Simulation summary

| Crystal | Symmetry | Case | Theory | Remark | Result | measured |
|---|---|---|---|---|---|---|
| GaMgSrGe2 | I-4m2 | - | r²SCAN | - | formation energy relative to the convex hull 52 meV atom⁻¹; cohesive energy (E_coh) 3.26 eV per atom; density of states at the Fermi level 0.33 per eV per atom; γ_bare 3.90 mJ/(mol K²); calculated density 4.85 g/cm^3 | - |
| AuTiS2 | R-3m | - | r²SCAN | - | formation energy relative to the convex hull 61 meV atom⁻¹; cohesive energy (E_coh) 4.57 eV per atom; density of states at the Fermi level 0.40 per eV per atom; γ_bare 3.80 mJ/(mol K²); calculated density 6.80 g/cm^3; spin-orbit-corrected formation energy per atom -1.052 eV per atom | - |
| Si2N2O | Cmc21 | - | GGA-PBEsol | - | lowest optical phonon frequency at Γ (imaginary shown as negative) 178.7 cm⁻¹; coefficient of linear expansion at room temperature averaged over the three principal axes 1.438 ×10⁻⁶ K⁻¹; mean Gruneisen parameter ⟨γ⟩ (300 K) 0.279; Cp at room temperature 69.65 J/(mol K); standard entropy at 298.15 K 53.95 J/(mol K) | linear thermal expansion coefficient 3.55 10⁻⁶/K (polycrystal, 100% dense, 293 to 1073 K, differential dilatometry), standard entropy 44.26 J/(mol K) (sinoite, 298.15 K) |
| ScTi3Sb4 | P-3m1 | - | PET-MAD, harmonic, at constant volume, on a structure that the potential relaxed and DFT didn't | - | MLIP harmonic CV(298 K) 189.6 J/(mol K) | - |
| In4Ca5Sb5 | P4nc | - | r²SCAN+rVV10 | - | formation energy relative to the convex hull 88 meV atom⁻¹; cohesive energy (E_coh) 3.30 eV per atom; density of states at the Fermi level 0.60 per eV per atom; γ_bare 19.7 mJ/(mol K²); calculated density 5.18 g/cm^3; spin-orbit-corrected formation energy per atom -0.759 eV per atom | - |
| Th2N2Te | I4/mmm | - | r²SCAN | - | phonon entropy Sph(50 K) 22.5 J/(mol K); phonon entropy Sph(100 K) 59.0 J/(mol K); phonon entropy Sph(200 K) 113.5 J/(mol K); phonon entropy Sph(298 K) 153.5 J/(mol K); phonon entropy Sph(600 K) 232.5 J/(mol K); phonon entropy Sph(1000 K) 294.5 J/(mol K) | - |
| In2RuSc6 | P-62m | - | r²SCAN | - | formation energy relative to the convex hull 41 meV atom⁻¹; cohesive energy (E_coh) 4.36 eV per atom; density of states at the Fermi level 1.06 per eV per atom; γ_bare 22.50 mJ/(mol K²); calculated density 4.90 g/cm^3 | - |
| β-BiAsO4 | - | - | r²SCAN | - | phonon entropy Sph(50 K) 13.8 J/(mol K); phonon entropy Sph(100 K) 40.8 J/(mol K); phonon entropy Sph(200 K) 91.8 J/(mol K); phonon entropy Sph(298 K) 133.2 J/(mol K); phonon entropy Sph(600 K) 222.0 J/(mol K); phonon entropy Sph(1000 K) 294.6 J/(mol K) | BiAsO4 (phase not stated): standard entropy 168.07 J/(mol K) (298.15 K) |
| Sn2Zn4Sc3 | C2/m | - | r²SCAN | - | formation energy relative to the convex hull 12 meV atom⁻¹; cohesive energy (E_coh) 3.19 eV per atom; density of states at the Fermi level 0.47 per eV per atom; γ_bare 9.99 mJ/(mol K²); calculated density 6.15 g/cm^3; spin-orbit-corrected formation energy per atom -0.473 eV per atom | - |
| BiCu2Br6 | C2/m | - | r²SCAN+rVV10 | - | formation energy relative to the convex hull 44 meV atom⁻¹; cohesive energy (E_coh) 2.73 eV per atom; density of states at the Fermi level 0.46 per eV per atom; γ_bare 9.63 mJ/(mol K²); calculated density 5.05 g/cm^3; spin-orbit-corrected formation energy per atom -0.504 eV per atom | - |
| ullmannite-type IrSbSe | - | - | PET-OMAD-S (machine-learned potential) | - | lowest optical phonon frequency at Γ (imaginary shown as negative) 94.51 cm⁻¹; coefficient of linear expansion at room temperature averaged over the three principal axes 6.675 ×10⁻⁶ K⁻¹; mean Gruneisen parameter ⟨γ⟩ (300 K) 1.370; Cp at room temperature 71.13 J/(mol K); standard entropy at 298.15 K 97.50 J/(mol K) | - |
| Ni2SeS | Cmm2 | - | r²SCAN | - | phonon entropy Sph(50 K) 14.8 J/(mol K); phonon entropy Sph(100 K) 42.8 J/(mol K); phonon entropy Sph(200 K) 92.0 J/(mol K); phonon entropy Sph(298 K) 126.8 J/(mol K); phonon entropy Sph(600 K) 193.2 J/(mol K); phonon entropy Sph(1000 K) 243.6 J/(mol K) | - |
| Pd2AuZn6 | P-62m | - | r²SCAN | - | formation energy relative to the convex hull 70 meV atom⁻¹; cohesive energy (E_coh) 2.57 eV per atom; density of states at the Fermi level 0.28 per eV per atom; γ_bare 6.03 mJ/(mol K²); calculated density 10.07 g/cm^3; spin-orbit-corrected formation energy per atom -0.302 eV per atom | - |
| a-Hf0.46Al0.44La0.05Si0.05O1.63N0.09 | - | - | r²SCAN+rVV10 | a learned potential made the glass | phonon contribution to the entropy at room temperature 2.09 k_B per atom; zero-point energy (ZPE) 78.3 meV atom⁻¹ | - |
| (101)-oriented Cu2SiSe4 surface | I-42m | 9.5 Å film | PBEsol+DMFT | - | Sommerfeld coefficient 8.218 mJ/(mol K²) | - |
| In3RuSc12 | P4/mmm | - | r²SCAN | - | formation energy relative to the convex hull 80 meV atom⁻¹; cohesive energy (E_coh) 4.17 eV per atom; density of states at the Fermi level 0.80 per eV per atom; γ_bare 30.2 mJ/(mol K²); calculated density 4.57 g/cm^3 | - |